## Ni4GaAl3 (R3)
r2SCAN results
λ_dip (reflectance): 630 nm
reflectivity at the dip wavelength: 43 %

## InPd₄Si(114) slab (#62)
r2SCAN results
vacuum work function: 4.74 eV

## Hf6Zn6O (Fd-3m)
r2SCAN results
remark: metallic, and in good metals electrons carry most of the heat
B/G ratio: 1.98
speed of sound (longitudinal): 4.37 km s⁻¹
v_t: 2.40 km s⁻¹
average acoustic velocity: 2.68 km s⁻¹
θ_Debye: 316 K
κ_L,min: 0.80 W/m-K

## Tl2GeBrCl3 (I4mm)
r2SCAN+rVV10 results
mean atomic volume: 30.3 Å³ per atom

## Os₂PuSi₂ (#139)
optB86b-vdW results
density of electronic states g(E) within roughly 0.2 eV on either side of the Fermi level: 1.904 states/eV per atom
DOS spin polarization near E_F: 69.95 %
maximum spin magnetic moment on a single atom: 4.912 μB

## monoclinic InO₄Ta, missing In atom (V_In)
r2SCAN with HSE06 band edges results
remark: further charges may be stable
no-phonon line energy for electron trapping by the defect in charge state +1: 3.65 eV
lattice relaxation energy for electron capture by the +1 charge state: 1.74 eV
luminescence band maximum for radiative capture of an electron by the defect with charge +1: 1.91 eV
PL band width W(300 K) for electron capture by the +1 state: 0.87 eV

## olivine-type LiNiO₄P
rev-vdW-DF2 results
m_spin(Ni): 1.54 μB
observed: ordered moment 2.2 μB (for Ni, give or take 0.2, at 5 K, by neutron diffraction, on a single crystal)

## MgSiO3 post-perovskite (Cmcm)
PBEsol results
frequency of the lowest Γ-point optical mode (negative values denote imaginary frequencies): 208.8 1/cm
average lattice thermal conductivity at 300 K: 16.43 W/m-K
average lattice thermal conductivity of the isotopically pure crystal at 300 K: 16.72 W/m-K
observed: MgSiO3 (enstatite, Pbca): thermal conductivity 4.34 W/(m K) (293 K)